DFT results

r²SCAN+rVV10 run on MnPSe3 in C2/m finished: electron effective mass parallel to the layers = 0.70 m₀, electron DOS effective mass = 2.1 m₀, 300 K effective density of conduction-band states NC = 7.5e+19 cm^-3, energy distance to the next-lowest conduction band with the same spin orientation = 0.23 eV, hole mass = 1.3 m₀, in-plane effective mass of holes = 1.6 m₀
CHGNet 0.3.0+D3(BJ) (machine-learned potential) run on SC16 AsGa, +2.25% biaxial (111) strain at constant perpendicular cell length finished: elastic strain energy = 7.290 meV per atom, mean in-plane stress (negative in compression) = 1.958 GPa
r2SCAN meta-GGA run on monoclinic BaCs2Cu3F12 in C2/m finished: total magnetic moment per atom = 0.00 μ_B/atom
r2SCAN meta-GGA run on orthorhombic GaSiSr in Pmmm finished: reflection dip wavelength λ_dip = 750 nm, reflectance at the dip minimum = 30 %
r²SCAN on a learned potential's paths run on orthorhombic B2Mo2Ni, diffusion of interstitial B, path: the easiest that leads in all three directions finished: energy barrier for 3D migration = 1.66 eV
r2SCAN meta-GGA run on orthorhombic Au3La3Mg2Sn(010) in Amm2, outermost layer Mg, subsurface LaAuSn finished: work function Φ = 3.43 eV
HSE06+BSE run on tetragonal KNaPo in P4/nmm finished: median optical transition energy E_med = 3.630 eV
r²SCAN+rVV10 and r²SCAN run on orthorhombic C5H9ErN2O8 in C2221 finished: strongest infrared line wavenumber = 3459 cm⁻¹, highest infrared intensity among the vibrational modes = 1640 km/mol, sum of IR intensities = 14428 km/mol, largest ωLO among the polar modes = 3478 cm⁻¹
MACE-MPA-0 (machine-learned potential) run on Ni4SnSb in P4mm, +1.5% shear strain between [001] and [110] finished: elastic strain energy = 0.139 meV per atom, σ_shear = 0.211 GPa
r2SCAN meta-GGA run on trigonal Ge2La3O18Sc3SiSr3 in P3 finished: mass per unit volume = 5.93 g cm⁻³, energy above the convex hull of competing phases = 44 meV per atom, cohesive energy Ec = 6.38 eV per atom
r2SCAN meta-GGA run on rhombohedral CN2OY4 in R-3m finished: mass per unit volume = 5.68 g cm⁻³, energy above the convex hull of competing phases = 41 meV per atom, cohesive energy Ec = 6.48 eV per atom, electronic DOS g(EF) = 0.24 per eV per atom
r2SCAN meta-GGA run on ZnBeTe2 in Cm (remark: signs depend on the cell's orientation) finished: SHG coefficient d11 = 25.2 pm/V, SHG coefficient d32 = -21.7 pm/V, SHG coefficient d13 = -16.1 pm/V, SHG coefficient d33 = 13.2 pm/V, SHG coefficient d31 = 10.6 pm/V, SHG coefficient d12 = -10.4 pm/V
r²SCAN+rVV10 shifted to the HSE06 gap run on trigonal In2Mg2S5 in P-3m1 finished: n∞ = 2.33, high-frequency relative permittivity = 5.41, n(589 nm) = 2.47, birefringence in the long-wavelength limit = 0.168, Δn at 589 nm = 0.219, energy at which direct absorption first reaches 1 per micrometre = 2.49 eV
r2SCAN meta-GGA run on orthorhombic Al3Ge2RhScY2 in Amm2 finished: unscreened free-carrier plasma energy ħω_p = 2.73 eV, lowest principal unscreened plasma frequency = 2.57 eV, lowest plasmon energy ħω_pl = 15.60 eV, solar absorptance of an opaque sample = 51 %, fraction of daylight transmitted by a 10-nm-thick film = 22 %, hyperbolic spectral bandwidth Δ(ħω) = 0.00 eV
r2SCAN meta-GGA run on tetragonal As2PdU in P4/nmm finished: mass per unit volume = 10.6 g cm⁻³
HSEsol run on tetragonal AgAlHg2Te4 in I-42m finished: calculated energy band gap = 0.94 eV
r2SCAN meta-GGA run on Hf2Ti3Sb2 in C2/m finished: C44 = 80.0 GPa, C55 = 56.0 GPa, C66 = 91.8 GPa, C15 = 17.9 GPa, C25 = 9.0 GPa, C35 = 2.1 GPa
r²SCAN+U run on monoclinic Cu3O14P4Zn in P21/c finished: average Bader charge of Cu = 1.35 e, average Bader charge of Zn = 1.43 e, average Bader charge of P = 3.88 e, average Bader charge of O = -1.50 e
PET-OMat-S (machine-learned potential) run on tetragonal AgCu5P in P4/mmm finished: shear modulus (VRH average) = 31.28 GPa, VRH Young's modulus = 86.27 GPa, C11 = 162.5 GPa, C12 = 88.09 GPa, C13 = 104.2 GPa, C33 = 152.8 GPa
r2SCAN meta-GGA run on hexagonal B3C3Sc in P-62m finished: E_f = -0.36 eV per atom
r²SCAN+U run on rhombohedral Cs2F12NaTi3 in R-3m finished: μ_Ti = 0.70 Bohr magnetons
r²SCAN+rVV10 run on KMnSe2 in P-1 finished: E above hull = 84 meV per atom, cohesive energy Ec = 3.45 eV per atom, mass per unit volume = 3.66 g cm⁻³
r2SCAN meta-GGA run on B2 RuZr in Pm-3m finished: E_f = -0.72 eV per atom [experiment: formation enthalpy -137 kJ/mol (calorimetry)]
LAK run on In3Al2N2P3 in R3m, -3% biaxial strain in the (0001) plane, other dimensions held finished: calculated energy band gap = 0.00 eV
r²SCAN+DMFT at 600 K with a fixed double counting, paramagnetic run on L12 FePd3 in Pm-3m, double counting: fixed, kelvin: 600 finished: DMFT bandgap Eg in the PM phase = 0.0 eV, maximum persistent local magnetic moment along one axis in the paramagnetic state (DMFT) = 3.04 Bohr magnetons, largest instantaneous local magnetic moment along one axis from DMFT = 3.16 Bohr magnetons [experiment: FePd3 (Pm-3m): band gap 0 eV (a metal, no gap)]
DFT (PBEsol) run on cubic MnSb2(111) in Pa-3, 11.2-Å-thick slab finished: work function Φ = 4.55 eV
r²SCAN+U run on tetragonal CdFeK2O4 in I-4 finished: electron effective mass in the ab plane = 9.8 m₀, electron effective mass along [001] = 18 m₀
r²SCAN+rVV10 run on trigonal Eu2PbS3 in P-3m1 finished: C_abs/V of a small sphere in water (400–700 nm) = 4.9 μm²/μm³, C_abs/V of a small sphere in water (700–1350 nm) = 4.9 μm²/μm³
r2SCAN meta-GGA run on ZnO(0001) with an YAu overlayer finished: interface energy per unit area = -4.11 J m-2
r²SCAN+rVV10 run on rhombohedral Ag3SbTe3 in R-3 finished: VBM-referenced center of mass of the occupied Te 5s partial DOS = -11.37 eV, Te 5p PDOS per atom integrated over occupied states = 4.5, VBM-referenced center of mass of the occupied Te 5p partial DOS = -2.85 eV
r²SCAN + spin-orbit coupling run on orthorhombic Ag2AlBiSe4 in Pmn21 finished: valence-band spin splitting = 52 meV, valence-band linear Rashba/Dresselhaus spin-splitting coefficient = 1.1 eV Å, SOC-induced conduction-band spin splitting = 63 meV
r²SCAN+rVV10 run on La4Au3Sb8 in P-4m2 finished: C_abs/V of a small sphere in water (400–700 nm) = 14 μm²/μm³, C_abs/V of a small sphere in water (700–1350 nm) = 7.2 μm²/μm³